Simulation summary

Within r²SCAN, Ti3Cr3Ge2Si [P-62m] is found to have a maximum local moment m_max of 2.23 μB, a magnetisation μ0M of 0.43 T, an abs(P(EF)) of 26 % and an energy change from FM to the most stable non-FM ordering of 83 meV per magnetic atom. CoTi6N4 [Cmcm] was studied in r²SCAN+rVV10 (remark: the magnetic order is undecided), where its maximum local moment m_max equals 0.69 μB, its magnetisation μ0M equals 0.06 T, its abs(P(EF)) equals 5 % and its energy change from FM to the most stable non-FM ordering equals 1 meV per magnetic atom. Cs2BaFeI5F [Cm] was studied in r²SCAN+U, where its maximum local moment m_max equals 3.30 μB, its magnetisation μ0M equals 0.00 T and its energy change from FM to the most stable non-FM ordering equals -1 meV per magnetic atom. Within r²SCAN+U+rVV10, CuCrO4 (copper(II) chromate) [P-1] (remark: the magnetic order is undecided) is found to have a maximum local moment m_max of 0.71 μB, a magnetisation μ0M of 0.05 T and an energy change from FM to the most stable non-FM ordering of -2 meV per magnetic atom. Within r²SCAN+U, YMnInO5 [P4/nmm] (remark: the magnetic order is undecided) is found to have a maximum local moment m_max of 2.45 μB, a magnetisation μ0M of 0.00 T and an energy change from FM to the most stable non-FM ordering of -1 meV per magnetic atom. Mo3MnB4 [Pm] was studied in r²SCAN, where its maximum local moment m_max equals 2.91 μB, its magnetisation μ0M equals 0.00 T, its abs(P(EF)) equals 0.00 % and its energy change from FM to the most stable non-FM ordering equals -80 meV per magnetic atom. Within r²SCAN, ilmenite-type cobalt titanate is found to have a maximum local moment m_max of 2.52 μB, a magnetisation μ0M of 0.00 T and an energy change from FM to the most stable non-FM ordering of -5 meV per magnetic atom. Measurements on CoTiO3 (R-3) find an ordered moment of 3.08 μB (for Co, at 1.5 K, by neutron diffraction, on a powder). Zn3CoO4 [P3m1] was studied in HSE06, where its maximum local moment m_max equals 2.49 μB, its magnetisation μ0M equals 0.00 T and its energy change from FM to the most stable non-FM ordering equals -44 meV per magnetic atom.